crystal; space group; system; method; remark; result; measured
Ba3SrGe2; Ibam; -; r2SCAN + SOC; The undoped crystal's own electrons and holes change the coefficient by 10 μV/K or more up to 10¹⁹ per cm³ at 300 K, up to 10¹⁹ at 600 K and up to 10²⁰ at 900 K, and the second set's often at heavier doping and lower temperature too. Those values, of which some even have their sign reversed, hang on the gap, and on giving electrons and holes the same relaxation time. r2SCAN usually makes a gap too narrow. HSE06 gives these bands a gap of 0.24 eV; "intrinsic Seebeck coefficient at 300 K with DOS scattering -169 μV K⁻¹; intrinsic Seebeck coefficient at 600 K with DOS scattering -108 μV K⁻¹; intrinsic Seebeck coefficient at 900 K with DOS scattering -76 μV K⁻¹"; -
C11b Hf2Cu; -; -; r2SCAN; -; "Eliashberg coupling constant λ 0.32; Σλ_ν/λ for the three lowest phonon branches (ν = 1–3) 59 %; superconducting transition temperature 0.00 K; anisotropic T_c 0.00 K; γ (with electron-phonon mass enhancement) 4.6 mJ/(K² mol of formula units); N_↑(E_F) + N_↓(E_F) 0.49 per eV per atom"; -
YSc3Ni8; P3m1; -; r2SCAN; -; "450 nm reflectance 58 %; 550 nm reflectance 62 %; 633 nm reflectance 61 %; 650 nm reflectance 62 %"; -
palmierite-type Sr3V2O8; -; -1.2% biaxial strain in the (0001) plane; r2SCAN; -; atomic volume 13.8 A^3/atom; unstrained Sr3V2O8 (R-3m): volume 14.10 Å³/atom (diffraction)
MgCd3O4; P-43m; Al on Mg's site, in the growth that favours it most; r2SCAN with HSE06 band edges; Its formation energy is below zero at every Fermi level, so either the crystal takes up this defect in bulk, or a competing phase that would limit it isn't listed; defect formation energy at mid-gap -1.77 eV; -
MgAg6Al5; Cmmm; -; r2SCAN; -; "average Bader charge of Mg 1.59 e; average Bader charge of Ag -0.85 e; average Bader charge of Al 0.71 e"; -
Ag8Au3; C2/m; -; r2SCAN; -; "perceptual lightness L* 97; a* -7; b* 16; CIE 1976 a,b chroma 18"; -
Cd2TeSe; I-42d; Te(Cd) center; HSE06; -; "(2+/1+) thermodynamic transition level above the valence band edge 0.27 eV; (2+/1+) thermodynamic transition level below the conduction band edge 1.20 eV; (1+/0) thermodynamic transition level above the valence band edge 0.61 eV; (1+/0) thermodynamic transition level below the conduction band edge 0.86 eV"; -
CaPd5; P6/mmm; -; r2SCAN; -; "calculated density 8.85 g/cm^3; atomisation energy per atom 4.14 eV/atom; Fermi-level density of states 0.889 per eV per atom"; -
InBO3; P-62c; v(O)⁰ center; r2SCAN; -; ΔM_tot per vacancy 0.00 Bohr magnetons; -
a-Hf0.67Mg0.33O1.364N0.204; -; -; r2SCAN+rVV10; a learned potential made the glass; "minimum thermal conductivity at 300 K (Cahill-Pohl model) 0.98 W m⁻¹ K⁻¹; κ_min (Cahill-Pohl, high-T limit) 1.1 W m⁻¹ K⁻¹; longitudinal sound velocity 5.12 km/s; transverse elastic wave velocity 2.68 km/s"; -
Y3.75Er1.25Si3; P63/mcm; random alloy; r2SCAN; -; "enthalpy of mixing 1.8 meV/atom; ΔH_mix/[x(1 − x)] 0.016 eV per shared site; calculated density 5.32 g/cm^3; V/V_Vegard − 1 0.0 %"; -